Measured properties

According to lab measurements, LiOH (P4/nmm, Z = 2, 298 K, X-ray powder diffraction) has a volume of the unit cell of 55 Å³.
In the laboratory, NiSn (NiAs type, P63/mmc, 4 atoms per cell, 298 K) shows a volume of the unit cell of 73 Å³.
In the laboratory, VN (cubic, Fm-3m, Z = 4, 298 K) shows a volume of the unit cell of 70 Å³.
In the laboratory, BaLi2Mg2Ge2 (R-3m, hexagonal axes, 21 atoms per cell, 298 K, diffraction) shows a volume of the unit cell of 480 Å³.
In the laboratory, LaH2 (fluorite, Fm-3m, Z = 4, X-ray diffraction) shows a volume of the unit cell of 182 Å³.
According to lab measurements, CaZn13 (D2_3, Fm-3c, 112 atoms per cell) has a volume of the unit cell of 1810 Å³.
According to lab measurements, ZrCuSiAs (P4/nmm, Z = 2, powder X-ray diffraction) has a volume of the unit cell of 129 Å³.
In the laboratory, C16H17NOS (P-1, Z = 2, 173 K, diffraction) shows a volume of the unit cell of 680 Å³.
According to lab measurements, HgAl2Se4 (defect chalcopyrite, I-4, Z = 2, 298 K) has a volume of the unit cell of 346 Å³.
According to lab measurements, UN (rocksalt, Fm-3m, Z = 4, 300 K) has a volume of the unit cell of 117 Å³.
According to lab measurements, CsI (β, rock-salt, Fm-3m, 8 atoms per cell) has a volume of the unit cell of 450 Å³.
In the laboratory, C2H2O2Br (C2/c, Z = 8, 298 K, diffraction) shows a volume of the unit cell of 741 Å³.
In the laboratory, Sr2NiO3Cl (P4/nmm, 14 atoms per cell, powder, synchrotron X-ray diffraction) shows a volume of the unit cell of 215 Å³.
In the laboratory, BaHgO2 (P6322, 24 atoms per cell, diffraction) shows a volume of the unit cell of 494 Å³.
According to lab measurements, Mn2CuO4 (cubic spinel, Fd-3m, 56 atoms per cell, 298 K) has a volume of the unit cell of 574 Å³.
According to lab measurements, Ga41Mo8 (R-3, hexagonal axes, 147 atoms per cell, 300 K, diffraction) has a volume of the unit cell of 2560 Å³.